* Ag4Zn2Al (space group I4/mmm): HSE06 theoretical band gap 0.0 eV
* PdNiSn (space group P4/nmm): vdW-DF2 (remark: doubtful: the cell is unstable against strain in DFT) elastic constant C11 108.4 GPa, elastic constant C12 73.74 GPa, elastic constant C13 80.95 GPa, elastic constant C33 140.6 GPa, elastic constant C44 -11.43 GPa
* Al(111)/1L-WSe2 contact: r2SCAN+rVV10 unrelaxed work of separation 0.363 J/m², spacing 3.425 Å, work function of the contact 4.134 eV, change of vacuum level on adding the sheet 0.022 eV
* Rh2ZnIn (space group P4/mmm): r2SCAN superconducting temperature at other mu star (0.10) 0.00 K, superconducting temperature at other mu star (0.16) 0.00 K
* Sr2Mg(BO3)2 (space group R-3m), holes: HSE06 + SOC highest power factor over relaxation time (300 K) 6.4 ×10¹⁰ W/(m K² s), highest power factor over relaxation time (600 K) 17 ×10¹⁰ W/(m K² s), highest power factor over relaxation time (900 K) 29 ×10¹⁰ W/(m K² s)
* CdInAsS (space group R3m): r2SCAN+rVV10 and r2SCAN mean electronic permittivity 8.55
* a-As0.48Se0.35In0.17: r2SCAN+rVV10 (remark: a learned potential made the glass) harmonic heat capacity (500 K) 0.295 J/(g K), harmonic heat capacity (600 K) 0.297 J/(g K)
* Eu2H3I (space group P-3m1), Eu-151 Moessbauer spectrometry: r2SCAN isomer shift against EuF3 (Eu) -11.7 mm/s, quadrupole coupling (Eu) 8.62 mm/s, field gradient Vzz (Eu) 6.86 ×10²¹ V/m², field gradient's asymmetry (Eu) 0.00
* La5Ni2Ag (space group I4/mcm): r2SCAN electrons per atom (filled shells, Ag 4d) 9.7, band centre from the Fermi level (filled shells, Ag 4d) -5.00 eV
* Zr3Fe2Ir (space group P4/mmm): r2SCAN electrons per atom (filled shells, Zr 4d) 3.1, band centre from the Fermi level (filled shells, Zr 4d) -2.44 eV, electrons per atom (filled shells, Fe 3d) 6.9, band centre from the Fermi level (filled shells, Fe 3d) -1.68 eV, electrons per atom (filled shells, Ir 5d) 8.0, band centre from the Fermi level (filled shells, Ir 5d) -3.44 eV
* Fe4Ir2GaSi (space group P-4m2): HSEsol volume 13 Å³/atom
* zirconium digermanide (space group Fddd), constrained to the TaGe2 lattice: PBEsol lowest optical phonon at the zone centre (negative if imaginary) 121.0 cm⁻¹
* Ga3AlSb4 (space group P-43m), H_i: r2SCAN+rVV10 with HSE06 band edges zero phonon line (hole capture at charge 0) 0.78 eV, relaxation energy (hole capture at charge 0) 1.29 eV
* LaPdSi (space group I41md): r2SCAN+rVV10 density of states within about 0.2 eV of the Fermi level 0.565 states/eV per atom
* Zr8Al (space group I4/mmm): r2SCAN shear modulus 40 GPa, Young's modulus 104 GPa
* Fm-3m CaF2(110) on F-43m ZnSe(110): r2SCAN+rVV10 with HSE06 band edges valence offset (film less substrate) -4.59 eV, conduction offset (film less substrate) 2.56 eV
* CsNbB2O6 (space group Pmn2_1): r2SCAN shear modulus 27.4 GPa, Young's modulus 70.8 GPa, Poisson ratio 0.29, density 3.86 g/cm³, hydrostatic bulk modulus 54.5 GPa, universal anisotropy index 6.5
* ScPtSi3 (space group P2/m): r2SCAN electrons per atom (filled shells, Sc 3d) 1.9, band centre from the Fermi level (filled shells, Sc 3d) -2.23 eV, electrons per atom (filled shells, Pt 5d) 8.9, band centre from the Fermi level (filled shells, Pt 5d) -5.14 eV, electrons per atom (filled shells, Si 3p) 2.9, band centre from the Fermi level (filled shells, Si 3p) -4.33 eV
* Mg2ZnSe2S (space group Cmc2_1): r2SCAN shifted to the HSE06 gap onset of direct absorption at 1 per μm 3.60 eV, theoretical onset above band gap 0.06 eV, onset of direct absorption at 10 per μm 4.71 eV, direct absorption at 589 nm 0.00 per μm, efficiency of an ideal solar cell 0.5 μm thick by direct absorption 0.9 %
* Zn3In2F8 (space group R-3m): a hybrid's calculation of manganese's light (HSE06 ΔSCF on r2SCAN+U's structure, scaled to measurement) energy of Mn²⁺'s emission 2.041 eV
* KNaS (space group Pnma), free holes: r2SCAN + SOC Seebeck coefficient at 300 K (doping 1e+18 per cm³) 660 μV/K, Seebeck coefficient at 300 K (doping 1e+19 per cm³) 463 μV/K, Seebeck coefficient at 300 K (doping 1e+20 per cm³) 274 μV/K, Seebeck coefficient at 300 K (doping 1e+21 per cm³) 120 μV/K
* Mn(SeO4)2 (space group C2/m): r2SCAN+rVV10 hole mass (along c) 3.0 m_e, hole mass (along b) 13 m_e, hole mass (normal to the bc plane) 28 m_e
* Tl2Se (space group P-3m1): SevenNet-0 (machine-learned potential) (remark: doubtful: it relaxed to a cell whose proportions differ from the given one's by over 8%) lowest optical phonon at the zone centre (negative if imaginary) 39.78 cm⁻¹
* MnCoNi2 (space group P4/mmm): r2SCAN absorption of a small sphere in water (400 to 700 nm) 13 μm²/μm³, absorption of a small sphere in water (700 to 1350 nm) 5.9 μm²/μm³
* KCoRhCl6 (space group C2): r2SCAN+U+rVV10 theoretical least direct gap 2.26 eV
* NaCdPO4 (space group I-4), +3% biaxial strain in the (100) plane: MACE-MPA-0 (machine-learned potential) energy relative to the unstrained cell 6.155 meV/atom, mean in-plane stress, positive in tension 2.028 GPa
* La2MgIr4P3 (space group P-4m2): r2SCAN interband ε2 (0.5 eV) 20, interband ε2 (0.75 eV) 32, interband ε2 (1 eV) 23, interband ε2 (1.25 eV) 20, interband ε2 (1.5 eV) 18, interband ε2 (2 eV) 15
* GaAlSb2 (space group C2/m): PBEsol lowest optical phonon at the zone centre (negative if imaginary) 36.42 cm⁻¹, mean lattice thermal conductivity at 300 K 14.84 W/(m K), mean lattice thermal conductivity at 300 K with a single isotope of each element 15.07 W/(m K)
* NbFeIrNi (space group Pmmm), under biaxial strain of -4.5% in the (001) plane: SCAN+rVV10 net magnetic moment 0.4 μB/atom
* Pb2HgO2I2 (space group C2/m): r2SCAN+rVV10 rms displacement at 298 K (Pb, a) 0.119 Å, rms displacement at 298 K (Pb, b) 0.127 Å, rms displacement at 298 K (Hg, a) 0.098 Å, rms displacement at 298 K (Hg, b) 0.125 Å
* In7PAs4Sb2 (space group R3m), neutral In vacancy (site 7 of 7), 42-atom cell: HSE12s (remark: doubtful: the moment doesn't fit the electron count, so bands are partly filled on this k-mesh) theoretical widest gap near the Fermi level 0.391 eV, theoretical gap between filled and empty levels 0.000 eV, net spin moment of the cell 2 μB, largest spin moment on one atom 0.558 μB
* La3Au2 (space group P4/mbm): PBEsol density of states within about 0.2 eV of the Fermi level 1.104 states/eV per atom, energy relative to the I4/mmm structure -24.75 meV/atom